{"compound": "Pb₂Pt", "space_group": "I4/mmm, #139", "method": "r²SCAN", "density [g/cm³]": 13.24, "cohesive energy [eV/atom]": 3.91, "states at Fermi level [per eV per atom]": 0.57}
{"compound": "MoNbTe₄", "space_group": "Cm, #8", "method": "rev-vdW-DF2", "formation energy [eV per atom]": -0.34}
{"compound": "defect chalcopyrite Al₂HgSe₄", "expt.": "volume 24.99 Å³/atom (diffraction)", "method": "PET-OMAD-S (machine-learned potential)", "volume [Å³ per atom]": 25.3}
{"compound": "CuF₆Mn", "space_group": "I4/mmm, #139", "method": "r²SCAN", "net magnetic moment [μB per atom]": 0.00}
{"compound": "AlF₆Sc", "space_group": "R3̄, #148", "method": "r²SCAN", "net magnetic moment [μB per atom]": 0.00}
{"compound": "Mo₇O₄₃P₁₂", "space_group": "C2/m, #12", "method": "r²SCAN+U", "density [g/cm³]": 3.49, "energy above competing phases [meV/atom]": 18, "states at Fermi level [per eV per atom]": 0.08}
{"compound": "KPRh₂S", "space_group": "Pnma, #62", "method": "r²SCAN+rVV10", "density [g/cm³]": 5.25, "energy above competing phases [meV/atom]": 245, "cohesive energy [eV/atom]": 4.57, "states at Fermi level [per eV per atom]": 0.53}
{"compound": "PtGa", "space_group": "P63/mmc", "system": "(21-30) surface", "method": "r²SCAN", "surface energy [J/m²]": 1.24}
{"compound": "CuAg3I4", "space_group": "P-43m", "method": "GGA-PBEsol", "bulk modulus [GPa]": 37}
{"compound": "N₂SiZn", "space_group": "R3m, #160", "method": "PBEsol+D3(BJ)", "mean electron effective mass [electron masses]": 0.22}
{"compound": "F₃O₂Tl₇", "space_group": "Cm, #8", "method": "r²SCAN+rVV10", "density [g/cm³]": 9.29, "energy above competing phases [meV/atom]": 66, "cohesive energy [eV/atom]": 3.29}
{"compound": "Cl₆Tl₄Zn", "space_group": "Pmn2₁, #31", "method": "HSE", "calculated least direct gap [eV]": 3.68, "calculated band gap with spin-orbit coupling [eV]": 3.45}
{"compound": "F₄Fe₂MnO₂", "space_group": "P4₂/mnm, #136", "method": "HSE06+D3", "formation energy [eV per atom]": -2.37}
{"compound": "AlB2-type B₂Zr", "expt.": "resistivity 9.2 μΩ cm (298 K)", "method": "r²SCAN", "resistivity at 300 K [μΩ cm]": 5.1}
{"compound": "O₃PbSe", "space_group": "R3m, #160", "expt.": "O3PbSe (monoclinic, P21/m): density 7 g/cm³ (298 K)", "method": "r²SCAN+rVV10", "density [g/cm³]": 6.77, "energy above competing phases [meV/atom]": 44, "cohesive energy [eV/atom]": 3.99}
{"compound": "ordered Ba₀.₂₅Sr₀.₇₅HI", "space_group": "P4mm, #99", "method": "r²SCAN+rVV10", "change of the mean refractive index with pressure [10⁻³ per GPa]": 41.37, "largest stress-optic coefficient [per TPa]": 17.07}
{"compound": "AuCsF₃", "space_group": "I4/mmm, #139", "method": "r²SCAN", "density [g/cm³]": 6.25, "energy above competing phases [meV/atom]": 40, "cohesive energy [eV/atom]": 3.26}
{"compound": "Ag₃S₄Ta", "space_group": "P4̄3m, #215", "method": "HSE", "calculated least direct gap [eV]": 3.33}
{"compound": "NaPbSnH", "space_group": "P3m1", "method": "r²SCAN", "net magnetic moment [μB per atom]": 0.00}
{"compound": "zincblende CdSe", "space_group": "F4̄3m, #216", "system": "+2.4% (111) biaxial strain", "expt.": "unstrained CdSe (P63mc): hole mass 0.6 m_e", "method": "GGA-PBEsol", "hole mass (harmonic mean over directions) [m_e]": 0.231, "energy relative to the unstrained cell [meV/atom]": 7.891, "mean in-plane stress, positive in tension [GPa]": 1.983}
{"compound": "CuMo3Se3", "space_group": "P63/m", "method": "r²SCAN", "net magnetic moment [μB per atom]": 0.00}
{"compound": "ordered Hf₀.₇₅Ti₀.₂₅S₂", "space_group": "Pmm2, #25", "method": "GGA-PBE", "bulk modulus [GPa]": 15}
{"compound": "Au₃Cs₂Rb", "space_group": "Immm, #71", "method": "r²SCAN", "net magnetic moment [μB per atom]": 0.00}
{"compound": "YZrAs2", "space_group": "R-3m", "method": "PBEsol with the coupling to phonons", "Sommerfeld coefficient γ [mJ/(mol K²)]": 6.20}
{"compound": "rambergite (MnS)", "method": "HSE", "calculated least direct gap [eV]": 3.93}
{"compound": "BaH₄Pt", "space_group": "C2/c, #15", "method": "HSE", "calculated band gap [eV]": 3.71}
{"compound": "hexagonal B₂Nb", "system": "+1% strain along [0001], no Poisson relaxation", "expt.": "unstrained B2Nb (AlB2 type, P6/mmm): resistivity 32 μΩ cm (298 K); unstrained B2Nb (P6/mmm): resistivity 32 μΩ cm (300 K), electron–phonon coupling constant 0.36 (polycrystal, by McMillan's formula, McMillan formula from calorimetric Tc and Debye temperature)", "method": "GGA-PBEsol", "lowest optical phonon at the zone centre (negative if imaginary) [cm⁻¹]": 426.2, "resistivity from phonons at 300 K (in the basal plane) [μΩ cm]": 9.021, "resistivity from phonons at 300 K (along c) [μΩ cm]": 9.129, "electron-phonon coupling constant λ": 0.709, "electrons' mean free path at 300 K [nm]": 7.140}
{"compound": "sodium-doped ZnTe containing 3 mol% MgTe, with a dopant concentration of 10^18.3 cm⁻³, after growth in 10^0 bar of hydrogen at 800 °C and anion share 0.55 followed by annealing at 450 °C", "method": "VASP (PBEsol)", "log10 of the holes per cm³": 18.39, "log10 of the compensating charge per cm³": 17.07, "log10 of the solubility per cm³": 18.67, "supersaturation [eV]": -0.0900}
{"compound": "ordered Mg₀.₅Cd₀.₅Se", "space_group": "P3m1, #156", "method": "HSE06@PBE", "calculated band gap [eV]": 2.25}
{"compound": "ε-InSe", "space_group": "P-6m2", "expt.": "InSe (phase not stated): density 5.55 g/cm³", "method": "r²SCAN+rVV10", "density [g/cm³]": 5.47, "energy above competing phases [meV/atom]": -42, "cohesive energy [eV/atom]": 3.33}
{"compound": "BiBrS", "space_group": "Pnma, #62", "method": "PBE+D3", "net magnetic moment [μB per atom]": 0.00}
{"compound": "In₈Lu₂Pt", "space_group": "P4/mmm, #123", "system": "without spin polarization", "method": "r²SCAN", "formation energy [eV per atom]": -0.46}